Rb2ZrF6 (P-3m1); r2SCAN; atomic volume 17.2 Å³/atom [measured: volume = 17.60 Å³/atom (diffraction)]